Computed values

Q: What does PET-OMAD-S (machine-learned potential) give for ScNiSn in F-43m?
A: The minimum optical phonon frequency ω_min at the Γ point (imaginary modes negative) is 176.1 cm-1, the direction-averaged CLTE at 300 K is 12.84 10⁻⁶/K, the average Grüneisen parameter at 300 K is 1.806, the constant-pressure heat capacity (Cp) at 300 K is 72.63 J/(mol K) and the S at 298.15 K is 103.59 J/(mol K).

Q: What does r2SCAN give for B2 PdCu in Pm-3m?
A: The direction-averaged CLTE at 300 K is 12.94 10⁻⁶/K, the average Grüneisen parameter at 300 K is 2.248, the constant-pressure heat capacity (Cp) at 300 K is 49.50 J/(mol K) and the S at 298.15 K is 70.48 J/(mol K).

Q: What does PBEsol+DMFT give for Co2Ag2Cu3 in R3m (at 6 GPa)?
A: The linear specific heat coefficient γ is 78.19 mJ/(mol K²).

Measurements on CaO3Ti (Pnma) find a standard entropy of 93.65 J/(mol K) (298.15 K, evaluated compilation).
Q: What does PBEsol, harmonic give for orthorhombic CaO3Ti in Pnma, #62?
A: The ratio of upper to lower edge frequency of the lowest phonon band gap (PBEsol, 1 if no gap) is 1.32, the phonon zero-point energy (ZPE) with the PBEsol functional is 62.9 meV/atom and the vibrational entropy at 298 K (PBEsol) is 96.5 J/(mol K).

Task: estimate the r2SCAN+rVV10 result for Ba3P3Sn in P21/c, #14.
Answer: C_V,m at 50 K 77.0 J/(mol K), C_V,m at 100 K 126.0 J/(mol K), C_V,m at 200 K 157.5 J/(mol K), C_V,m at 298 K 166.6 J/(mol K), C_V,m at 600 K 172.2 J/(mol K) and C_V,m at 1000 K 173.6 J/(mol K)

Q: What does r2SCAN+U give for Sr3Nb2MoO9 in P-3m1?
A: The energy above hull (E_hull) is 52 meV/atom, the total density of states (TDOS) at E_F is 0.14 per eV per atom, the bare Sommerfeld coefficient is 5.1 mJ/(mol K²) and the D_calc is 5.76 g/cm^3.

Task: estimate the r2SCAN+rVV10 result for AgBaSnTe3 in P21/m, #11.
Answer: energy above hull (E_hull) 56 meV/atom, cohesive energy of the solid 3.52 eV per atom, total density of states (TDOS) at E_F 0.41 per eV per atom, bare Sommerfeld coefficient 5.82 mJ/(mol K²), D_calc 6.31 g/cm^3 and E_form (SOC) -0.785 eV per atom

Q: What does r2SCAN give for AgCa4Pd in C2/c, #15?
A: The energy above hull (E_hull) is 31 meV/atom, the cohesive energy of the solid is 2.91 eV per atom, the total density of states (TDOS) at E_F is 0.57 per eV per atom, the bare Sommerfeld coefficient is 7.98 mJ/(mol K²) and the D_calc is 3.42 g/cm^3.

Task: estimate the PBEsol+DMFT result for TiAg2 in P4/nmm.
Answer: linear specific heat coefficient γ 4.833 mJ/(mol K²)

Q: What does r2SCAN give for N3S3Ti4V2 in C2/c, #15?
A: The energy above hull (E_hull) is 134 meV/atom, the cohesive energy of the solid is 5.83 eV per atom, the total density of states (TDOS) at E_F is 0.45 per eV per atom, the bare Sommerfeld coefficient is 12.8 mJ/(mol K²) and the D_calc is 4.99 g/cm^3.

Q: What does r2SCAN give for AgAu12Pd5 in C2/m, #12?
A: The energy above hull (E_hull) is 5 meV/atom, the cohesive energy of the solid is 3.68 eV per atom, the total density of states (TDOS) at E_F is 0.30 per eV per atom, the bare Sommerfeld coefficient is 12.8 mJ/(mol K²), the D_calc is 16.58 g/cm^3 and the E_form (SOC) is -0.106 eV per atom.

Q: What does r2SCAN, harmonic, at constant volume give for D023 Al3Hf?
A: The C_v (r2SCAN, harmonic, T = 298 K) is 88.8 J/(mol K).